Calculated properties

| compound | space group | case | theory | bulk modulus B [GPa] | experiment |
|---|---|---|---|---|---|
| PtSrF$_{6}$ | R-3, No. 148 | - | DFT (r2SCAN) | 16 | - |
| rocksalt PbTe | Fm-3m, No. 225 | - | DFT (PBE) | 39 | bulk modulus 45.6 GPa (rock salt, 0 K, ultrasonic wave velocity in single crystal) |
| AgCuAl | F-43m | - | DFT (r2SCAN) | 97 | - |
| wurtzite ZnO | - | at 12 GPa | DFT (PBEsol) | 199 | ZnO (wurtzite, P63mc): bulk modulus 142.6 GPa (x-ray diffraction under pressure) |
| ReWB$_{4}$ | P-6m2, No. 187 | - | DFT (r2SCAN) | 338 | - |
| Ru$_{2}$GeTi | P4/mmm, No. 123 | - | MACE-MPA-0 (machine-learned potential) | 248 | - |
| CuVO3 | Im-3 | - | DFT (PBE) | 223 | - |
| NaYSe2 | R-3m | -2.4% biaxial strain in the (0001) plane | DFT (PBEsol) | 47 | - |
| YAg2Sn | Fm-3m | - | DFT-LDA | 97 | - |
| InCuAg$_{2}$ | I-4m2, No. 119 | - | PET-MAD-S 1.6 (machine-learned potential) | 90 | - |
| Cu2SeTe | P-6m2 | - | PET-OMat-S (machine-learned potential) | 79 | - |
| VWN$_{2}$ | P-6m2, No. 187 | - | DFT (PBEsol) | 376 | - |
| B2AsN | P-4m2 | - | DFT (PBEsol) | 206 | - |
| PdBaF$_{4}$ | I4/mcm, No. 140 | - | DFT (r2SCAN) | 62 | - |
| ordered In$_{0.25}$Al$_{0.75}$As | R3m, No. 160 | - | DFT (PBEsol) | 67 | - |
| ThRu3B2 | P6/mmm | - | DFT (r2SCAN) | 243 | - |
| ZnBeSeTe | P3m1, No. 156 | -1% biaxial strain in the (0001) plane | DFT (PBEsol) | 67 | - |
| zincblende CdTe | F-43m, No. 216 | - | DFT (PBEsol) | 41 | bulk modulus 42.4 GPa (zincblende) |
| K$_{2}$Te | Fm-3m, No. 225 | at 4.5 GPa | DFT (PBEsol) | 33 | - |
| WTaB$_{2}$ | P6$_{3}$/mmc, No. 194 | - | DFT (r2SCAN) | 256 | Ta0.5W0.5B (alloy, Cmcm): bulk modulus 337 GPa (radial X-ray diffraction in a diamond-anvil cell) |
| delafossite CuGaO2 | R-3m | at 15 GPa | PET-OMAD-S (machine-learned potential) | 229 | CuGaO2 (delafossite, R-3m) at ambient pressure: bulk modulus 202 GPa (powder) |
| Al$_{2}$RhNi | P4/mmm, No. 123 | - | DFT (PBEsol) | 191 | - |
| TaW$_{3}$ | P4$_{2}$/mmc, No. 131 | - | MACE-MPA-0 (machine-learned potential) | 258 | - |
| SnMgSrF₆ | Pmn2₁, #31 | - | r2SCAN+rVV10 | 35 | - |
| Al$_{2}$CuPt | P2/m, No. 10 | - | DFT (PBE) | 145 | - |
| Rh$_{2}$BaSb$_{2}$ | I4/mmm, No. 139 | no spin | DFT (r2SCAN) | 65 | - |
| Mo$_{2}$WRbS$_{3}$ | Pm, No. 6 | - | r2SCAN+rVV10 | 43 | - |
| 2H-TaLiS$_{2}$ | - | - | DFT (r2SCAN) | 89 | - |
| ordered In$_{0.5}$Al$_{0.5}$N | R-3m, No. 166 | - | DFT (PBEsol) | 214 | - |
| Au$_{3}$Na | R-3m, No. 166 | - | DFT (r2SCAN) | 90 | - |
| Al$_{3}$Zr | Pm-3m, No. 221 | on the lattice of ZrIr3 | DFT (r2SCAN) | 160 | - |
| AlAg | P-6m2, No. 187 | - | DFT (PBEsol) | 106 | - |